Computed values

Crystal  Space group  System  Theory  Remark  Result  expt.
non-crystalline In2O3–ZnO (46 mol% In2O3, 54 mol% ZnO)  -  -  r²SCAN  a learned potential made the glass  static dielectric constant 14.703  -
Y-Zr-W compound YZrW<sub>4</sub>  F-43m  -  r²SCAN  -  bulk elastic modulus 197 GPa  -
SrCe(PO4)2  C2/m  -  r²SCAN  -  energy separation to the next conduction band 0.11 eV; hole effective mass m<sub>h</sub>* 4.3 mₑ; valence band DOS mass 6.7 mₑ; effective density of states in the valence band at 300 K 4.3e+20 cm⁻³; energy offset between the first and second valence bands 0.19 eV  -
BiTeI  P2<sub>1</sub>/m  Te<sub>i</sub>  r2SCAN+rVV10 with HSE06 band edges  further charges may be stable  trap level E<sub>t</sub> − E<sub>v</sub> (0/1+) 0.65 eV; trap depth E<sub>c</sub> − E<sub>t</sub> (0/1+) 1.08 eV; trap level E<sub>t</sub> − E<sub>v</sub> (2-/0) 1.64 eV; trap depth E<sub>c</sub> − E<sub>t</sub> (2-/0) 0.08 eV  -
ScHfYTi5  Amm2  -  MACE-MPA-0 (machine-learned potential)  -  volume 19.9 A^3/atom  -
sodium cadmium plutonium sulfide (Na<sub>2</sub>CdPuS<sub>4</sub>)  P2/m  -  r²SCAN  -  distance to the convex hull 34 meV atom⁻¹; E<sub>coh</sub> 3.73 eV per atom; D<sub>calc</sub> 4.96 g/cm³; energy of formation including the spin-orbit interaction -1.446 eV per atom  -
zinc molybdenum oxide (ZnMoO<sub>2</sub>)  C2/m  -  HSE06  -  formation energy -1.28 eV per atom  -
calcium gold silicide (CaAuSi<sub>2</sub>)  P6<sub>3</sub>/mmc  -  MACE-MPA-0 (machine-learned potential)  -  lowest zone-centre optic mode frequency (negative when imaginary) 30.60 cm^-1  -
celestine (SrSO<sub>4</sub>)  -  -  HSE06  -  calculated band gap 8.09 eV  -
A-La<sub>2</sub>O<sub>3</sub>  -  Ge<sub>La</sub>-Zr<sub>La</sub> pair  r²SCAN  -  complex binding energy (positive if bound) for (Ge<sub>La</sub>-Zr<sub>La</sub>)<sup>••</sup> formed from Ge<sub>La</sub><sup>•</sup> + Zr<sub>La</sub><sup>•</sup> 0.24 eV; complex binding energy (positive if bound) for (Ge<sub>La</sub>-Zr<sub>La</sub>)′′ formed from Ge<sub>La</sub>′′′ + Zr<sub>La</sub><sup>•</sup> 0.81 eV  -
lanthanum yttrium cobalt boride (LaYCo<sub>4</sub>B<sub>4</sub>)  P4/mmm  (001) facet, spin polarization neglected  r²SCAN  -  WF 2.11 eV  -
lanthanum copper silicide (LaCuSi)  P6<sub>3</sub>/mmc  -  r²SCAN  -  D<sub>calc</sub> 5.93 g/cm³; energy above the convex hull of competing phases -41 meV atom⁻¹; E<sub>coh</sub> 4.83 eV per atom; DOS(E<sub>F</sub>) 0.30 per eV per atom  -
bismuth indium sulfide (BiInS<sub>3</sub>)  Pnma  -  r2SCAN+rVV10 and r2SCAN  -  frequency of the most intense IR-active phonon 131 cm^-1; integrated molar absorption coefficient of the strongest IR band 872 km/mol; IR intensity summed over all modes 2869 km/mol; wavenumber of the highest-lying longitudinal polar phonon 313 cm^-1  -
Sr-Au-Ga compound Sr<sub>8</sub>AuGa<sub>2</sub>  C2/m  -  r²SCAN  -  bulk elastic modulus 20 GPa  -
TlCrGeS<sub>3</sub>  P2<sub>1</sub>/m  -  r²SCAN  -  volume 22.8 A^3/atom  -
C<sub>4</sub>H<sub>4</sub>MnN<sub>8</sub>O<sub>2</sub>  P2<sub>1</sub>/c  -  r2SCAN+rVV10  -  antiferromagnetic transition temperature 170 K; MFA critical temperature T<sub>c</sub> 241 K; Curie-Weiss temperature θ<sub>CW</sub> -260 K; energy span of the magnon dispersion 25 meV; maximum spin-wave velocity 19 km s⁻¹; smallest spin wave velocity 6.7 km s⁻¹  -
TbFeO3  Pnma  -  PBEsol  -  static dielectric constant ε<sub>0</sub> 56.0  static permittivity = 20.5 (orthorhombic perovskite, single crystal, along a, 300 K, infrared reflectivity fit)
MoPt  Pmma  at 600 K  r²SCAN  metallic, and in good metals electrons carry most of the heat; by r2SCAN, their part is 41 W/(m K) at 300 K; the lattice part leaves out scattering by electrons, so may be too high  lattice contribution to the thermal conductivity 7.5 W m⁻¹ K⁻¹; isotopically pure lattice thermal conductivity 7.9 W m⁻¹ K⁻¹; lattice thermal conductivity at a grain size of 100 nm 6.2 W m⁻¹ K⁻¹; lattice thermal diffusivity 2.8 mm²/s; volumetric heat capacity at constant volume 2.70 MJ/(m³ K); heat-capacity-weighted mean anharmonic linewidth relative to frequency (%) 1.1  -
Au2MnIn  Fm-3m  -  r²SCAN  -  volume 18.0 A^3/atom  -
Pb2NbO2(SeO3)2Cl  P21  on the r2SCAN structure  DD-RSH-CAM with spin-orbit coupling  -  calculated direct band gap 4.91 eV  -
magnesium oxide (MgO)  -  Sc<sub>Mg</sub>-V<sub>Mg</sub> pair  PBE0  -  trap level E<sub>t</sub> − E<sub>v</sub> (1+/2+) 0.41 eV; trap level E<sub>t</sub> − E<sub>v</sub> (0/1+) 0.75 eV; trap level E<sub>t</sub> − E<sub>v</sub> (1-/0) 1.12 eV  -
Mg2B24C  P-4n2  -  r²SCAN  -  single-axis rms displacement u<sub>rms</sub> (Mg, 298 K) 0.084 Å; single-axis rms displacement u<sub>rms</sub> (B, 298 K) 0.057 Å; single-axis rms displacement u<sub>rms</sub> (C, 298 K) 0.053 Å  -
silver beryllium tin sulfide (Ag<sub>2</sub>BeSnS<sub>4</sub>)  I-42m  -  r²SCAN  signs depend on the cell's orientation  second-order non-linear optical coefficient d14 -11.4 pm/V  -
ZrAu2Zn  Pmmn  -  r²SCAN  -  ε<sub>2</sub>^inter(3 eV) 13; ε<sub>2</sub>^inter(5 eV) 10  -
La<sub>2</sub>RhPdAs<sub>2</sub>O<sub>2</sub>  P-4m2  -  r²SCAN  -  stiffness matrix element C<sub>11</sub> 176 GPa; stiffness matrix element C<sub>12</sub> 63.0 GPa; stiffness matrix element C<sub>13</sub> 69.6 GPa; stiffness matrix element C<sub>33</sub> 107 GPa; stiffness matrix element C<sub>44</sub> 38.7 GPa; stiffness matrix element C<sub>66</sub> 43.9 GPa  -
lithium chromium tin fluoride (Li<sub>2</sub>CrSnF<sub>6</sub>)  P1  -  HSE06  -  calculated band gap 4.01 eV  -
Be<sub>3</sub>Hg<sub>5</sub>S<sub>6</sub>Se<sub>2</sub>  P3m1  -  SG4  -  volume 21.5 A^3/atom  -
potassium aluminum phosphide (K<sub>3</sub>Al<sub>2</sub>P<sub>3</sub>)  P2<sub>1</sub>/m  -  r2SCAN+rVV10  -  volume 25.2 A^3/atom  -
B19 TiPt  Pmma  ε<sub>biax</sub> = +2% in the (001) plane  LDA  -  calculated band gap 0.00 eV  -
Ba3Fe2HfO9  P-3m1  -  r2SCAN+U  metallic, and in good metals electrons carry most of the heat  ratio of bulk modulus to shear modulus 1.65; longitudinal wave velocity 6.18 km s⁻¹; transverse wave speed c<sub>T</sub> 3.58 km s⁻¹; v<sub>m</sub> 3.98 km s⁻¹; Θ<sub>D</sub> 502 K; theoretical minimum κ<sub>L</sub> 1.3 W m⁻¹ K⁻¹  -
manganese antimonide (Mn<sub>3</sub>Sb<sub>2</sub>)  R-3m  -  PBEsol  -  C<sub>13</sub> 61.87 GPa; C<sub>33</sub> 196.0 GPa; C<sub>44</sub> 52.53 GPa; maximum spin magnetic moment on a single atom 2.063 μB; Voigt-Reuss-Hill Poisson ratio ν<sub>VRH</sub> 0.276; polycrystalline longitudinal sound velocity 5.074 km s⁻¹  -
Ta2WO6  P42/mnm  (001) surface, 16.9 Å film  HSE06  -  calculated band gap 0.00 eV  -